Computed values

Cs4PtSn9 (P2/c)
functional: r²SCAN+rVV10
average volume per atom: 44.3 Å³ per atom

Hf4Au4InGa3 (P-43m), P = 3 GPa
functional: HSE
average volume per atom: 20.3 Å³ per atom

NiPd2F8 (C2/m)
functional: r²SCAN+U
average volume per atom: 12.3 Å³ per atom

TiTa3 (Fm-3m)
functional: r²SCAN
average volume per atom: 17.9 Å³ per atom

RuCo4Ni3 (Pmmm)
functional: MACE-MPA-0 (machine-learned potential)
average volume per atom: 11.4 Å³ per atom

WRh2Pt (Ama2)
functional: r²SCAN
average volume per atom: 14.4 Å³ per atom

Zn4Se3Te (Cm)
functional: DFT-LDA
average volume per atom: 23.2 Å³ per atom

Zn2Hf2BiSb (Imma)
functional: PET-OMAD-S (machine-learned potential)
average volume per atom: 21.2 Å³ per atom

ordered Sc1.5In0.5N (P63/mmc)
functional: r²SCAN
average volume per atom: 15.1 Å³ per atom

PdAuGa4 (I41/amd)
functional: r²SCAN
average volume per atom: 18.1 Å³ per atom

CdCr2Se4 spinel
functional: AM05
average volume per atom: 21.9 Å³ per atom
experiment: volume 22.12 Å³/atom (diffraction)

Ba2Ga (I4/mmm)
functional: vdW-DF3-opt2
average volume per atom: 41.0 Å³ per atom

ordered Ti0.5Zr0.5O2 (C2/m), -1.5% strain applied along the [001] axis
functional: r²SCAN
average volume per atom: 13.3 Å³ per atom

AlSb0.636P0.364 (F-43m), random mixed crystal
functional: r²SCAN+rVV10
average volume per atom: 25.6 Å³ per atom

Hf8NiCo3 (P4/mmm), under biaxial strain of +1.5% in the (001) plane
functional: GGA-PBEsol
average volume per atom: 17.3 Å³ per atom

Zr2N2O (I4/mmm)
functional: GGA-PBEsol
average volume per atom: 17.6 Å³ per atom

ZrSnS3Se (C2/m)
functional: GGA-PBEsol
average volume per atom: 23.7 Å³ per atom

Rb3KCu2Sb2 (Pm), -3.6% uniaxial strain along [100]
functional: PET-OMAD-S (machine-learned potential)
average volume per atom: 33.8 Å³ per atom

SrO (P63/mmc)
functional: DFT-LDA
average volume per atom: 16.1 Å³ per atom
experiment: SrO (Fm-3m): volume 17.18 Å³/atom (diffraction)

Be4MnSe5 (I-4)
functional: r²SCAN
average volume per atom: 18.6 Å³ per atom

K4AgTe3 (I4/mcm)
functional: r²SCAN+rVV10
average volume per atom: 32.5 Å³ per atom

CoNiAl2 (I4/mmm)
functional: revTPSS
average volume per atom: 11.5 Å³ per atom

Cs2GaBr5 (I4mm)
functional: r²SCAN+rVV10
average volume per atom: 38.0 Å³ per atom

CsRb(N3)2 (I422)
functional: r²SCAN
average volume per atom: 20.4 Å³ per atom

IrRh5Co4 (Cmmm)
functional: GGA-PBEsol
remark: not the ground state
average volume per atom: 12.3 Å³ per atom

VCu3O6 (Cmc21)
functional: GGA-PBEsol
average volume per atom: 12.5 Å³ per atom

BaSrPtSi (R3m)
functional: SCAN
average volume per atom: 34.1 Å³ per atom

Hf2Mn5B4 (Fmmm)
functional: r²SCAN
average volume per atom: 11.3 Å³ per atom

InGaAs2 (Cm)
functional: GGA-PBEsol
average volume per atom: 25.3 Å³ per atom

YZnAsO (P4/nmm)
functional: r²SCAN
average volume per atom: 17.2 Å³ per atom

Na3In3OsO8 (R-3m)
functional: r²SCAN
average volume per atom: 13.0 Å³ per atom

CsCl-type YbTl
functional: r²SCAN
average volume per atom: 27.4 Å³ per atom
experiment: volume 28.00 Å³/atom (diffraction)